Computed values

LiBa2Al(CN2)4 (space group P212121) by r2SCAN meta-GGA → E_hull 0.0 meV/atom, atomization energy per atom 5.70 eV atom⁻¹, ρ 3.22 g cm⁻³
ZnSO4 (space group I-4) by r2SCAN meta-GGA → E_hull 15 meV/atom, atomization energy per atom 4.18 eV atom⁻¹, ρ 2.99 g cm⁻³; vs expt.: ZnSO4 (Pnma): cohesive energy = 2389 kJ/mol (atomisation enthalpy at 298 K); ZnSO4 (zinkosite, Pnma): density = 3.883 g/cm³ (298 K)
tetragonal Ca₁₁(CN₂)₂N₆ (space group P4₂/mnm, No. 136) by r2SCAN meta-GGA → E_hull 3 meV/atom, atomization energy per atom 4.74 eV atom⁻¹, ρ 2.68 g cm⁻³
orthorhombic tetrafluoroammonium tetrafluoroborate (space group Pbcm, No. 57) by r2SCAN+rVV10 → E_hull 0.0 meV/atom, atomization energy per atom 3.42 eV atom⁻¹, ρ 2.53 g cm⁻³
rhombohedral Na₂BiPuO₆ (sodium bismuth plutonium oxide) (space group R3, No. 146) by r2SCAN meta-GGA → E_hull 49 meV/atom, atomization energy per atom 4.48 eV atom⁻¹, ρ 6.92 g cm⁻³, formation energy per atom including spin-orbit coupling -2.019 eV atom⁻¹
C30H38O6 (space group P-1) by r2SCAN+rVV10 → E_hull 146 meV/atom, atomization energy per atom 4.78 eV atom⁻¹, ρ 1.29 g cm⁻³
rhombohedral Cs₃Ac₃PuS₈ (cesium actinium plutonium sulfide) (space group R3̄m, No. 166) by r2SCAN+rVV10 → E_hull 43 meV/atom, atomization energy per atom 4.90 eV atom⁻¹, ρ 4.91 g cm⁻³, formation energy per atom including spin-orbit coupling -2.093 eV atom⁻¹
monoclinic Cd₃AsI₂Cl (space group Pm, No. 6) by r2SCAN+rVV10 → E_hull 38 meV/atom, atomization energy per atom 2.24 eV atom⁻¹, ρ 5.08 g cm⁻³, formation energy per atom including spin-orbit coupling -0.625 eV atom⁻¹
trigonal NaCaLaCl₆ (sodium calcium lanthanum chloride) (space group P3̄1c, No. 163) by r2SCAN+rVV10 → E_hull 74 meV/atom, atomization energy per atom 4.33 eV atom⁻¹, ρ 2.68 g cm⁻³
orthorhombic Na₄Mn₂O₅ (sodium manganese oxide) (space group Fddd, No. 70) by r2SCAN+U → E_hull 0.0 meV/atom, ρ 3.56 g cm⁻³
MgTe (space group P63/m) by r2SCAN+rVV10 → E_hull 101 meV/atom, atomization energy per atom 3.09 eV atom⁻¹, ρ 3.15 g cm⁻³, formation energy per atom including spin-orbit coupling -0.919 eV atom⁻¹; vs expt.: MgTe (P63mc): formation enthalpy = -1.08 eV/atom (powder, tabulated experimental enthalpy); MgTe (phase not stated): cohesive energy = 571 kJ/mol (heats of formation); MgTe (wurtzite, P63mc): density = 3.85 g/cm³
monoclinic NpPuBr₆ (neptunium plutonium bromide) (space group C2/m, No. 12) by r2SCAN+rVV10 → E_hull 85 meV/atom, atomization energy per atom 4.05 eV atom⁻¹, ρ 5.58 g cm⁻³, formation energy per atom including spin-orbit coupling -1.811 eV atom⁻¹
monoclinic ferric vanadate (space group C2/m, No. 12) by r2SCAN+U → E_hull 28 meV/atom, ρ 4.05 g cm⁻³; vs expt.: FeVO4 (P-1): density = 3650 kg/m³, or 3.65 g/cm³
K5NaF6 (space group C2/m) by r2SCAN meta-GGA → E_hull 24 meV/atom, atomization energy per atom 3.79 eV atom⁻¹, ρ 2.60 g cm⁻³
trigonal TlNpTiO₆ (thallium neptunium titanium oxide) (space group P312, No. 149) by r2SCAN meta-GGA → E_hull 112 meV/atom, atomization energy per atom 5.66 eV atom⁻¹, ρ 6.44 g cm⁻³, formation energy per atom including spin-orbit coupling -2.550 eV atom⁻¹
Fe2VSe3 (space group P21/m) by r2SCAN+rVV10 → E_hull 41 meV/atom, atomization energy per atom 4.40 eV atom⁻¹, ρ 5.48 g cm⁻³